Simulation summary

compound; space group; system; method; remark; result; experiment
U₂OsC₂; I4/mmm, no. 139; +3.6% biaxial strain parallel to (001), zero out-of-plane strain; PET-OMat-S (machine-learned potential); without LO-TO splitting; highest zone-center phonon frequency 586 cm-1; -
Ge₂S₂SeTe; P3m1, no. 156; -; r2SCAN+rVV10; without LO-TO splitting; highest zone-center phonon frequency 369 cm-1; -
monoclinic lanthanum niobate (11-1) surface; -; top layer O, then La; r2SCAN; -; outer atoms move out from slab middle (O) 0.06 Å; -
InAlSeS2; Cmc21; at 300 K; r2SCAN+rVV10; -; "frequency below which heat is carried in 100 nm grains (50%) 55 cm-1; frequency below which heat is carried in 100 nm grains (90%) 149 cm-1"; -
B3 beryllium telluride; -; -; LDA; -; "isotropic shear modulus 43.1 GPa; isotropic Young's modulus 105 GPa; isotropic Poisson's ratio 0.224; elastic constant C11 105 GPa; elastic constant C12 42.6 GPa; elastic constant C13 42.6 GPa"; BeTe (F-43m): C11 = 89 GPa (film, Raman frequencies of folded acoustic phonons)
MnPtCu₂; P4/mmm, no. 123; at 2.5 GPa; PBEsol+SOC; -; net magnetic moment 1.1 μB/atom; -
C₁₅H₁₉NO₂S; P-1, no. 2; -; r2SCAN+rVV10; -; calculated band gap 3.8 eV; -
Ga₅As₂Sb₃; R3m, no. 160; -; rMS-RPBEl; doubtful: it includes the strain energy of another functional's geometry; formation energy -0.2 eV/atom; -
La₂NiIn; P4/mmm, no. 123; -; r2SCAN; -; formation energy -0.4 eV/atom; -
Pd2PtAg; Cmmm; -; r2SCAN; -; "elastic constant (C11) 259 GPa; elastic constant (C12) 170 GPa; elastic constant (C13) 113 GPa; elastic constant (C22) 231 GPa; elastic constant (C23) 153 GPa; elastic constant (C33) 305 GPa"; -
Nb₆VFe; I4/mmm, no. 139; -; r2SCAN; -; "mean Bader charge (Nb) 0.10 e; mean Bader charge (V) 0.22 e; mean Bader charge (Fe) -0.81 e"; -
β-AlGaO₃/β-Ga₂O₃ on a (−201) β-Al₀.₇₅Ga₁.₂₅O₃ substrate; -; -; a dielectric-dependent hybrid+SOC; this method failed a lab check: barrier for holes; hole barrier from the first layer into the second -0.206 eV; -
C₁₇H₁₄CuN₅S; P-1, no. 2; -; r2SCAN+rVV10; -; "elastic constant (C44) 6.1 GPa; elastic constant (C55) 12.0 GPa; elastic constant (C66) 3.6 GPa; elastic constant (C14) 1.7 GPa; elastic constant (C15) -3.8 GPa; elastic constant (C16) 1.4 GPa"; -
Sr₂Pd₆BAs; R-3m, no. 166; -; r2SCAN; -; "field gradient Vzz (Sr) 0.07 ×10²¹ V/m²; field gradient's asymmetry (Sr) 0.00; quadrupole coupling size (Sr) 0.537 MHz; highest NQR line (Sr) 0.089 MHz; field gradient Vzz (B) 0.15 ×10²¹ V/m²; field gradient's asymmetry (B) 0.00"; -
Zr₃Zn₂; P4/mmm, no. 123; -; r2SCAN; -; "states at the Fermi level per eV per atom of its element (Zr 4d) 0.71; states at the Fermi level per eV per atom of its element (Zn 3d) 0.008"; -
La₅C; R-3m, no. 166; -; PBEsol; -; lowest optical phonon at the zone centre (negative if imaginary) 13.37 cm⁻¹; -
Fe5Si2B; I4/mcm; -; r2SCAN+DMFT at 600 K with a fixed double counting; -; magnetic ions' share of the states at the poorer edge of the gap by DMFT, taken as 0 if there is no gap or a wide band sets it 0.00 %; -
Na₂Cd₂ZrO₅; P-1, no. 2; -; the Wannier-Mott model (on r2SCAN's masses and permittivity); by the Wannier-Mott model; calculated binding energy of the exciton that the optical gap counts 0.29 eV; -
Mn4Fe3Al; Immm; -; r2SCAN+DMFT at 600 K with a fixed double counting; -; "daylight transmittance of a metal's 10 nm film by DMFT 20 %; paramagnet's gap in DMFT's optics 0.0 eV; weight of the conductivity under 0.5 eV by DMFT, as a share of the bands' 61 %; absorption coefficient at 5000 nm by DMFT 29.5 per μm; reflectance at 5000 nm by DMFT 84 %; solar absorptance of a flat surface by DMFT 33.6 %"; -
film of SrZrN₂ (10-14) (R-3m) on Gd₂Sn₂O₇ (110) (Fd-3m); -; -; r2SCAN+rVV10 with HSE06 band edges; 4f levels left out; "valence offset (film less substrate) 2.28 eV; conduction offset (film less substrate) -1.13 eV"; -
BaLaAuS₃; Cmcm, no. 63; n-type carriers; HSE06+SOC; -; highest power factor over relaxation time (with a coefficient of at least 100 microvolt per K, 300 K) 4.9 ×10¹⁰ W/(m K² s); -
Y₂RhTe; R3m, no. 160; -; r2SCAN+rVV10; -; "mean Bader charge (Y) 1.69 e; mean Bader charge (Rh) -2.05 e; mean Bader charge (Te) -1.33 e"; -
Mg₂SnVO₆; P1, no. 1; -; r2SCAN+U; -; "mean on site force constant (Mg) 175 N/m; mean on site force constant (Sn) 422 N/m; mean on site force constant (V) 369 N/m; mean on site force constant (O) 216 N/m"; -
Ba₄SiAs₄; P-43n, no. 218; at a temperature of 300 K; r2SCAN+rVV10; -; "frequency below which heat is carried (50%) 23 cm-1; frequency below which heat is carried (90%) 48 cm-1"; -
HfV₂Al₄; I4/mmm, no. 139; -; r2SCAN, from the Fermi surface; -; mean plasma frequency 1.95 eV; -
non-crystalline AsSbS (atomic ratio As:Sb:S = 28:32:40); -; -; r2SCAN+rVV10; "a learned potential made the glass; its conductivities tend to be high"; "Cahill-Pohl minimum thermal conductivity at 300 K 0.32 W/(m K); Cahill-Pohl minimum thermal conductivity at high temperature 0.33 W/(m K); longitudinal speed of sound 2.57 km/s; transverse speed of sound 1.38 km/s"; -
CoGaCr₂O₆ (11-20) surface; R3, no. 146; top layer O, then 2 O, from the bulk band edges; HSE06; -; surface electron affinity 3.9 eV; -
Y₂Ni₂Pt₅Ga; P4/mbm, no. 127; -; r2SCAN; -; net magnetic moment 0.1 μB/atom; -
Ru₃Rh; P6₃/mmc, no. 194; -; r2SCAN; -; "elastic constant (C11) 576 GPa; elastic constant (C12) 201 GPa; elastic constant (C13) 185 GPa; elastic constant (C33) 659 GPa; elastic constant (C44) 153 GPa"; -
Ag₂HgGeTe₃S; Cm, no. 8; holes in the valence band; r2SCAN+SOC; The undoped crystal's own electrons and holes change the coefficient by 10 μV/K or more up to 10¹⁹ per cm³ at 600 K and up to 10²⁰ at 900 K, and the second set's often at heavier doping and lower temperature too. Those values, of which some even have their sign reversed, hang on the gap, and on giving electrons and holes the same relaxation time. r2SCAN usually makes a gap too narrow. HSE06 gives these bands a gap of 0.62 eV; "Seebeck coefficient at 300 K (doping 1e+18 per cm³) 362 μV/K; Seebeck coefficient at 300 K (doping 1e+19 per cm³) 192 μV/K; Seebeck coefficient at 300 K (doping 1e+20 per cm³) 107 μV/K; Seebeck coefficient at 300 K (doping 1e+21 per cm³) 49 μV/K"; -
SrCa₄Pd₂; P2₁/m, no. 11; -; r2SCAN; -; states at the Fermi level 0.49 per eV per atom; -
Ba₂PdGa₃; Fmmm, no. 69; -; r2SCAN; -; "unscreened plasma energy of free electrons 3.60 eV; least unscreened plasma energy over polarisations 1.67 eV; lowest plasmon 10.04 eV; plasmonic quality −ε1/ε2 at 633 nm 0.81; sunlight absorbed by an opaque piece 41 %"; -